compound, symmetry, system, method, volume [Å³/atom], experiment
ordered Cs₂Si₀.₅Ge₀.₅S₃, Cm, -, DFT (PBEsol), 32.8, -
Pb5SSe3Te, R3m, -, r2SCAN meta-GGA, 29.9, -
K₂TlDyI₆, R3, -, r2SCAN+rVV10, 45.5, -
AlTe, R3̄m, -, PBEsol+D3, 29.9, -
Y₂RuCu, P4/mmm, -, r2SCAN meta-GGA, 20.3, -
Co₆GaAl₅, Cmmm, +0.5% biaxial strain in the (001) plane, HSE06 hybrid DFT, 11.2, -
C₁₄H₁₄Cl₂HgN₂O, P1̄, -, r2SCAN+rVV10, 10.8, "volume = 11.55 Å³/atom (293 K, diffraction)"
La8Ge5Se, I-4, -, r2SCAN meta-GGA, 29.2, -
SrAuZn₂Si, Fmm2, -, DFT (PBEsol), 19.4, -
VReTe₄, Cm, at 4 GPa, rVV10, 24.0, -
Pt₂Al, I4/mmm, -, optPBE-vdW, 15.1, -
La₇In, Fm3̄m, +3% uniaxial strain along [110], DFT (PBEsol), 32.1, -
D023 HfAl3, I4/mmm, -, HSE06+D3, 16.2, -
AlSn2Se5F, Cmmm, -, r2SCAN+rVV10, 26.9, -
Y6BiAs3P2, C2/m, -, r2SCAN+rVV10, 24.9, -
PtAg, Pmmn, -, DFT-LDA, 15.4, -
IrInSb, F4̄3m, -, r2SCAN meta-GGA, 21.5, -
CsTlF₂, C2/m, -, r2SCAN meta-GGA, 25.0, -
Zr₂TiPt₄Si₄, Immm, +1.2% uniaxial strain along [010], DFT (PBEsol), 15.9, -
Pd₄Pt₄Ag, I4/mmm, -, r2SCAN meta-GGA, 15.3, -
Cu₆NbVSe₈, P4̄2m, -, r2SCAN meta-GGA, 22.2, -
BaLaTi₂O₅, P4/mmm, -, r2SCAN meta-GGA, 13.5, -
Mg₄HfNb₃N₈, R3̄m, -, r2SCAN meta-GGA, 10.6, -
ordered In₀.₂Al₀.₈As₀.₄Sb₀.₆, Cm, -, DFT (PBEsol), 27.7, -
In₄AlN₃As₂, Cm, +2% uniaxial strain along [010], HSE06 hybrid DFT, 18.5, -
Sc₃Pd₂GaSn₃, P6̄, -, DFT (PBEsol), 19.6, -
CdHg₂Be₂Te₅, R3m, -, PET-OMAD-S (machine-learned potential), 29.3, -
La2PdPt3In2, P3m1, -, r2SCAN meta-GGA, 22.1, -
Tl₂Cu(SO₄)₂·6H₂O, P2₁/c, -, r2SCAN meta-GGA, 10.9, volume = 11.10 Å³/atom (diffraction)
Y5Cu, C2/m, -, r2SCAN meta-GGA, 29.3, -
CaTaNb₂O₈, Cmmm, -, r2SCAN meta-GGA, 12.4, -
Nb4AuAlC2, P-6m2, -, DFT (PBEsol), 14.5, -